Computed values

Formula  Space group  Case  Functional  Result  measured
α-WB  -  -  AM05  volume 10.2 Å³ per atom  volume 10.27 Å³/atom (diffraction)
RbCdCl$_{3}$  Pnma  Y substitutional on Cd (Y$_{\mathrm{Cd}}$), Δμ at the growth limit of lowest defect ΔH$_{f}$  r2SCAN+rVV10 with HSE06 band edges  defect formation enthalpy with the Fermi energy at midgap -0.43 eV  -
InGaNAs  Pmc21  -  DFT-PBEsol  formation energy per atom -0.15 eV atom⁻¹  -
AgSbF7  Pnma  -  DFT-r2SCAN  energy above the ground-state hull 0.0 meV per atom; cohesive energy per atom 3.38 eV atom⁻¹; mass per unit volume 4.20 g/cc; formation energy per atom including spin-orbit coupling -2.094 eV atom⁻¹  -
Ni$_{6}$AlTe$_{2}$  I4mm  -  r2SCAN+rVV10  formation energy per atom -0.27 eV atom⁻¹  -
Sc8CN3S3  R-3m  -  DFT-r2SCAN  imaginary dielectric function ε$_{2}$ (interband only) at 0.5 eV 38; imaginary dielectric function ε$_{2}$ (interband only) at 0.75 eV 15; imaginary dielectric function ε$_{2}$ (interband only) at 1 eV 9.0; imaginary dielectric function ε$_{2}$ (interband only) at 1.25 eV 4.5; imaginary dielectric function ε$_{2}$ (interband only) at 1.5 eV 4.5; imaginary dielectric function ε$_{2}$ (interband only) at 2 eV 4.4  -
ZrSi$_{0.65}$Ge$_{0.35}$O$_{4}$  I4$_{1}$/a  random mixed crystal  DFT-r2SCAN  average Ge–O nearest-neighbor distance 1.76 Å; average Si–O nearest-neighbor distance 1.65 Å  -
TeSe$_{3}$O  P1  -  DFT-HSE06  calculated smallest direct gap 2.07 eV; calculated band gap with SOC 1.98 eV; calculated SOC-corrected minimum direct gap 2.05 eV  -